Task: estimate the HSE (33% exact exchange) with PBEsol spin-orbit shift result for GaAs, doped with 10^17.5 cm⁻³ Be, grown at 750 °C with anion share 0.8.
Answer: acceptor binding energy 0.0205 eV

Q: What does DFT (r2SCAN) give for orthorhombic Pd2Pt2Se in Cmcm, no. 63?
A: The net magnetic moment μ is 0.0 μ_B/atom.

Q: What does DFT (LDA) give for an isolated sheet of hexagonal graphite (C) (1L nanosheet)?
A: The cleaving energy is 0.2 J/m².

Task: estimate the rev-vdW-DF2 result for WMoS3Se in P3m1 (-0.8% biaxial strain in the (0001) plane).
Answer: computed E_g 0.5 eV

In the lab, NaNCO (R3m) shows a formation enthalpy of -405 kJ/mol, or -1.05 eV/atom (298.15 K, critically evaluated thermochemical data).
Task: estimate the DFT (PBEsol) result for rhombohedral NaNCO in R3m, no. 160.
Answer: formation enthalpy -1.0 eV/atom

Task: estimate the DFT (r2SCAN) result for K2GaNbO5 in P63/mmc.
Answer: V/N 15 Å³ per atom

Q: What does DFT (PBEsol) give for tetragonal ordered Mg0.5Cd0.5Te in I-42d, no. 122 (uniaxial strain ε = +3% along [001])?
A: The ε(0) is 10.

Task: estimate the DFT (PBE) result for CsCl-type YZn.
Answer: calculated density 5.58 g/cm^3, E_hull (compound itself excluded from the hull) -54 meV atom⁻¹, E_coh 3.01 eV/atom and total DOS at the Fermi energy 1.32 per eV per atom